Calculated properties

## orthorhombic iron distannide (Fmmm, orthorhombic)
v2-sregTM results
near-Fermi-level density of states (DOS, window half-width ≈ 0.4 eV): 0.406 states/eV per atom
maximum atom-resolved spin moment: 1.796 μ_B
experiment: FeSn2 (I4/mcm): ordered moment = 1.7 μB (for Fe, 5 K, magnetic structure in MAGNDATA)

## orthorhombic Bi2Ni8P (Immm, orthorhombic)
MS-PBEl results
near-Fermi-level density of states (DOS, window half-width ≈ 0.4 eV): 0.841 states/eV per atom

## hexagonal ZnMn3C2 (P6_3/mmc, hexagonal), Cr(Mn) (3-fold site), 1 in 24
DFT (r2SCAN) results
near-Fermi-level density of states (DOS, window half-width ≈ 0.4 eV): 0.411 states/eV per atom
spin polarisation near the Fermi level: -25.00 %
total magnetic moment per cell: 57.48 μ_B
maximum atom-resolved spin moment: 2.746 μ_B

## tetragonal NbCs2Br2I4 (I4/mmm, tetragonal), neutral V(Cs), 36-atom cell
DFT (LDA) results
near-Fermi-level density of states (DOS, window half-width ≈ 0.4 eV): 0.791 states/eV per atom

## tetragonal OsRb2CsO4 (I-4m2, tetragonal), Rh(Os), 1 in 4
hybrid DFT (HSE06) results
remark: doubtful: the cells may differ in a second way, such as a distortion that only some of them made, so their differences needn't come from the stated change
near-Fermi-level density of states (DOS, window half-width ≈ 0.4 eV): 0.009 states/eV per atom

## tetragonal NiCo2RuSi8 (P4/mmm, tetragonal), +3% biaxial strain in the (001) plane, other dimensions held
mBEEF results
near-Fermi-level density of states (DOS, window half-width ≈ 0.4 eV): 0.377 states/eV per atom

## monoclinic NiIrSe4 (C2/m, monoclinic)
HSE06+D3(BJ) results
near-Fermi-level density of states (DOS, window half-width ≈ 0.4 eV): 0.255 states/eV per atom

## tetragonal Ni2PdS4 (I4_1/amd, tetragonal)
optB88-vdW results
near-Fermi-level density of states (DOS, window half-width ≈ 0.4 eV): 0.556 states/eV per atom

## tetragonal Ti5Se4 (I4/m, tetragonal), Li(Ti) (12-fold site), 6.67% Li
GAM results
near-Fermi-level density of states (DOS, window half-width ≈ 0.4 eV): 0.721 states/eV per atom

## Au3SiF7 (Cm), on the lattice of Ag3SiF7
DFT (LDA) results
near-Fermi-level density of states (DOS, window half-width ≈ 0.4 eV): 0.249 states/eV per atom

## cubic Ru11Si5 (Pm-3m, cubic), on the lattice of Fe11Si5
r²SCAN+rVV10 results
near-Fermi-level density of states (DOS, window half-width ≈ 0.4 eV): 0.672 states/eV per atom

## orthorhombic Al3GaCo4 (Pmmm, orthorhombic), neutral V(Al) (site 1 of 2), 32-atom cell
HISS results
near-Fermi-level density of states (DOS, window half-width ≈ 0.4 eV): 0.139 states/eV per atom